DFT results

| Crystal | Space group | Case | lab value | Functional | Mean atomic volume [A^3/atom] |
|---|---|---|---|---|---|
| PbCsF5 | No. 74 | - | - | r²SCAN | 21.8 |
| ClO2F | Cc | - | - | r2SCAN+rVV10 | 15.3 |
| Ac2Ge2O7 | P21/c | - | - | r²SCAN | 16.3 |
| B4P2BiSb | No. 115 | - | - | r²SCAN | 15.1 |
| Ni9FeSb2 | No. 123 | - | - | r²SCAN | 12.0 |
| P2O5 | Fdd2 | - | volume 12.45 Å³/atom (diffraction) | r2SCAN+rVV10 | 12.3 |
| PuTlO3 | No. 227 | - | - | r2SCAN+U | 17.9 |
| Ru2YP2 | No. 69 | - | - | r2SCAN-L | 15.7 |
| Zn3Ru | No. 139 | - | - | r²SCAN | 13.6 |
| MoPd9Zn2 | P4/mmm | - | - | r²SCAN | 14.7 |
| Al3InP4 | No. 38 | (100)-plane biaxial strain: -2% | - | MACE-MPA-0 (machine-learned potential) | 21.6 |
| Sn4Cu | No. 68 | +2% [010] uniaxial strain | - | HISS | 24.0 |
| Mn5FeGe3 | P63/mcm | - | - | r²SCAN | 13.8 |
| RbAgSnBi2 | Pnma | - | - | r2SCAN+rVV10 | 33.0 |
| Sr2GaRhO5 | Cmc21 | - | - | r²SCAN | 12.8 |
| C11H12Br2N2Pd | No. 2 | - | - | r2SCAN+rVV10 | 11.1 |
| Zr3O2 | P6122 | - | - | r²SCAN | 15.1 |
| Ga3Hf2Sc | No. 44 | - | - | r²SCAN | 18.8 |
| Zr3PdSi3 | C2/m | - | - | PET-OMAD-S (machine-learned potential) | 16.9 |
| InZnAsSe | No. 31 | - | - | r²SCAN | 25.6 |
| CaWO4 | I41/a | -3% uniaxial strain along [001] | unstrained CaWO4 (I41/a): volume 13.03 Å³/atom (diffraction) | GGA-PBEsol | 12.6 |
| Mo3W8Ta | No. 12 | - | - | r²SCAN | 16.0 |
| WTaTi | No. 156 | - | - | r²SCAN | 16.8 |
| Pd4Au3Sn2 | C2/m | - | - | r²SCAN | 17.0 |